HSE06 run on La2NiAlO6 (R-3), spins alternating (0001) planes finished: theoretical band gap = 0.0 eV
HISS run on Mo2Si3C5 (R3m), -1% biaxial strain in the (0001) plane finished: theoretical band gap = 0.0 eV
r²SCAN run on AlMnZr₂ (P4/mmm) finished: theoretical band gap = 0.0 eV
GW (G0W0 from r2SCAN) run on MgZnPtO4 (Imma) finished: theoretical band gap = 3.0 eV
HSE06+D3(BJ) run on 3R-TaS₂, uniaxial strain ∥ [0001]: -3%, transverse dimensions constant finished: theoretical band gap = 0.0 eV
HSE06 run on Na2OsO5 (Cc) finished: theoretical band gap = 2.9 eV
HSE06 run on MnCo₄S₈ (C2/m) finished: theoretical band gap = 0.0 eV
r²SCAN run on RuGaSr₄O₈ (Cmmm) finished: theoretical band gap = 1.5 eV
PBEsol+DMFT run on CuV2O6 (P-1), -2% uniaxial strain along [001] finished: theoretical band gap = 2.0 eV
HSE06 run on AlN (R3m) finished: theoretical band gap = 5.1 eV; vs expt.: AlN (P63mc): band gap = 6.1 eV
HSE06 run on Mo₃ScK₃O₁₂ (Pca2₁) finished: theoretical band gap = 5.5 eV
GW (G0W0 from r2SCAN) run on Cd₃Ca₂Se₄Te (Cm) finished: theoretical band gap = 1.5 eV
HSEsol run on ZnTe (Pnma) (remark: doubtful: the cell may not be fully relaxed) finished: theoretical band gap = 2.3 eV; vs expt.: ZnTe (phase not stated): band gap = 2.25 eV (direct, mainly room-temperature values)
HSE06 run on BiLi₃O₄ (I-43m), constrained to the Li₃NbO₄ lattice finished: theoretical band gap = 3.2 eV
HSE06 run on Ni₂PtSi₄ (R-3m), (11-20)-oriented surface, 3.7 Å thick film finished: theoretical band gap = 0.0 eV
HSE06 run on V₂Ba₃O₈ (C2/m) finished: theoretical band gap = 5.5 eV; vs expt.: V2Ba3O8 (R-3m): optical gap = 3.57 eV (powder, diffuse reflectance edge)